Calculated properties

When BaSr2S3 (P-3m1) is calculated with DFT-r2SCAN, the S(298.15 K) is 214.68 J/(mol K).
We ran PBEsol+DMFT on niobium diselenide (NbSe2) (R3m, rhombohedral) and found that its γ is 6.114 mJ/(mol K²). Experimentally, NbSe2 (P63/mmc) has a Sommerfeld coefficient of 19.08 mJ/(mol K²) (from 0.6 to 10 K, by relaxation calorimetry, on a single crystal).
When Ir2PaCa2 (C2/c, monoclinic) is calculated with DFT-r2SCAN, the energy above the convex hull is 0.0 meV per atom, the cohesive energy of the solid is 5.64 eV atom⁻¹, the N(E_F) is 0.44 per eV per atom, the bare linear specific-heat coefficient γ_b is 5.25 mJ/(mol K²), the volumetric mass density is 9.22 g/cm³ and the heat of formation with spin-orbit effects included is -0.675 eV atom⁻¹.
When Hf4Ni3As8 (P-4m2) is calculated with DFT-r2SCAN, the energy above the convex hull is 36 meV per atom, the cohesive energy of the solid is 4.88 eV atom⁻¹, the N(E_F) is 0.26 per eV per atom, the bare linear specific-heat coefficient γ_b is 9.3 mJ/(mol K²), the volumetric mass density is 9.86 g/cm³ and the heat of formation with spin-orbit effects included is -0.723 eV atom⁻¹.
We ran DFT-r2SCAN on Zr3Mn (P4/mmm) and found that its energy above the convex hull is 77 meV per atom, its cohesive energy of the solid is 5.06 eV atom⁻¹, its N(E_F) is 0.99 per eV per atom, its bare linear specific-heat coefficient γ_b is 9.36 mJ/(mol K²) and its volumetric mass density is 6.42 g/cm³.
We ran PBEsol+DMFT on IrMo (P4/mmm, tetragonal) and found that its γ is 2.562 mJ/(mol K²).
When WNbKO6 (P2, monoclinic) is calculated with self-consistent phonons (a learned potential corrected by r²SCAN+U, on DFT's structure as the potential relaxed it when warm), the phonon entropy S_ph(600 K) within SCPH (MLFF corrected to r2SCAN+U) is 316.8 J/(mol K), the vibrational contribution to the free energy at 600 K from SCPH with an r2SCAN+U-corrected interatomic potential is -52.0 meV per atom, the average atomic volume V_at at 600 K within SCPH (MLFF corrected to r2SCAN+U) is 13.67 Å³ per atom and the degree of anharmonicity σ at 600 K (SCPH, potential corrected to r2SCAN+U) is 0.32.
When IrNi3Ge2 (Pmc21, orthorhombic) is calculated with DFT-r2SCAN, the energy above the convex hull is 32 meV per atom, the cohesive energy of the solid is 5.05 eV atom⁻¹, the N(E_F) is 0.30 per eV per atom, the bare linear specific-heat coefficient γ_b is 4.20 mJ/(mol K²), the volumetric mass density is 11.48 g/cm³ and the heat of formation with spin-orbit effects included is -0.235 eV atom⁻¹.
We ran DFT-r2SCAN on SnGaBa (P63/mmc, hexagonal) and found that its energy above the convex hull is 0.0 meV per atom, its cohesive energy of the solid is 3.39 eV atom⁻¹, its N(E_F) is 0.44 per eV per atom, its bare linear specific-heat coefficient γ_b is 3.12 mJ/(mol K²), its volumetric mass density is 5.65 g/cm³ and its heat of formation with spin-orbit effects included is -0.675 eV atom⁻¹.
We ran DFT-r2SCAN on Ag8Zn2In (C2/m) and found that its energy above the convex hull is 13 meV per atom, its cohesive energy of the solid is 2.60 eV atom⁻¹, its N(E_F) is 0.25 per eV per atom, its bare linear specific-heat coefficient γ_b is 6.6 mJ/(mol K²) and its volumetric mass density is 9.79 g/cm³.
When Zn5Ag2Co (I4/mmm, tetragonal) is calculated with DFT-r2SCAN, the energy above the convex hull is 36 meV per atom, the cohesive energy of the solid is 2.25 eV atom⁻¹, the N(E_F) is 0.21 per eV per atom, the bare linear specific-heat coefficient γ_b is 4.00 mJ/(mol K²) and the volumetric mass density is 8.79 g/cm³.
We ran DFT-PBEsol on Mg2PN3 (Cmc21, orthorhombic) and found that its mean linear thermal expansivity at room temperature is 4.894 ppm/°C, its overall Grueneisen parameter (T = 300 K) is 0.920, its molar heat capacity at constant pressure and 300 K is 96.36 J/(mol K) and its S(298.15 K) is 74.46 J/(mol K).
When La4SbSeS2 (P2/m) is calculated with r²SCAN+rVV10, the energy above the convex hull is 28 meV per atom, the cohesive energy of the solid is 5.73 eV atom⁻¹, the N(E_F) is 0.44 per eV per atom, the bare linear specific-heat coefficient γ_b is 8.32 mJ/(mol K²), the volumetric mass density is 6.02 g/cm³ and the heat of formation with spin-orbit effects included is -2.159 eV atom⁻¹.
When RhNbSb (F-43m, cubic) is calculated with PBEsol+DMFT, the γ is 16.539 mJ/(mol K²).
We ran DFT-r2SCAN on Rh3Ni3MgP4 (P-6m2, hexagonal) and found that its energy above the convex hull is 34 meV per atom, its cohesive energy of the solid is 4.83 eV atom⁻¹, its N(E_F) is 0.39 per eV per atom, its bare linear specific-heat coefficient γ_b is 10.2 mJ/(mol K²) and its volumetric mass density is 7.49 g/cm³.
When Ag2CuLa (C2/c, monoclinic) is calculated with DFT-r2SCAN, the energy above the convex hull is 38 meV per atom, the cohesive energy of the solid is 3.59 eV atom⁻¹, the N(E_F) is 0.61 per eV per atom, the bare linear specific-heat coefficient γ_b is 5.80 mJ/(mol K²) and the volumetric mass density is 8.31 g/cm³.
When CuRuZr4 (Cmmm, orthorhombic) is calculated with PBEsol+DMFT, the γ is 8.622 mJ/(mol K²).
We ran DFT-r2SCAN on half-Heusler CoTiAs and found that its min. optical phonon freq. at Γ (imag. as negative) is 255.1 cm-1, its mean linear thermal expansivity at room temperature is 7.507 ppm/°C, its overall Grueneisen parameter (T = 300 K) is 1.561, its molar heat capacity at constant pressure and 300 K is 67.62 J/(mol K) and its S(298.15 K) is 72.84 J/(mol K).
When barium cadmium pyrophosphate (BaCdP2O7) (P-1, triclinic) is calculated with DFT-r2SCAN, the C_v(50 K) is 44 J/(mol K), the C_v(100 K) is 92 J/(mol K), the C_v(200 K) is 151 J/(mol K), the C_v(298 K) is 187 J/(mol K), the C_v(600 K) is 240 J/(mol K) and the C_v(1000 K) is 260 J/(mol K).
We ran r²SCAN+rVV10 on BiAu3Ba (C2/m, monoclinic) and found that its energy above the convex hull is 74 meV per atom, its cohesive energy of the solid is 3.73 eV atom⁻¹, its N(E_F) is 0.30 per eV per atom, its bare linear specific-heat coefficient γ_b is 3.60 mJ/(mol K²), its volumetric mass density is 12.01 g/cm³ and its heat of formation with spin-orbit effects included is -0.463 eV atom⁻¹.
We ran r²SCAN+rVV10 on amorphous C43H32Si15B10 at 2.327 g/cm³ (remark: a learned potential made the glass) and found that its phonon entropy S_ph (T = 300 K) is 0.757 k_B per atom and its zero-point vibrational energy (ZPVE) is 186 meV per atom.
We ran r²SCAN+rVV10 on NbSbF10 (P-1) and found that its vibrational contribution to the entropy at 50 K is 41 J/(mol K), its vibrational contribution to the entropy at 100 K is 108 J/(mol K), its vibrational contribution to the entropy at 200 K is 223 J/(mol K), its vibrational contribution to the entropy at 298 K is 312 J/(mol K), its vibrational contribution to the entropy at 600 K is 494 J/(mol K) and its vibrational contribution to the entropy at 1000 K is 641 J/(mol K).
We ran DFT-r2SCAN on ZrNbSi2 (Pmc21) and found that its energy above the convex hull is 97 meV per atom, its cohesive energy of the solid is 6.13 eV atom⁻¹, its N(E_F) is 0.45 per eV per atom, its bare linear specific-heat coefficient γ_b is 4.24 mJ/(mol K²) and its volumetric mass density is 6.07 g/cm³.
We ran DFT-r2SCAN on Sr2TiO4 (P21/c) and found that its vibrational contribution to the entropy at 50 K is 13.3 J/(mol K), its vibrational contribution to the entropy at 100 K is 49.0 J/(mol K), its vibrational contribution to the entropy at 200 K is 116.2 J/(mol K), its vibrational contribution to the entropy at 298 K is 168.0 J/(mol K), its vibrational contribution to the entropy at 600 K is 275.8 J/(mol K) and its vibrational contribution to the entropy at 1000 K is 361.2 J/(mol K). In the lab, Sr2TiO4 (tetragonal, I4/mmm) shows a standard entropy of 159 J/(mol K) (298 K).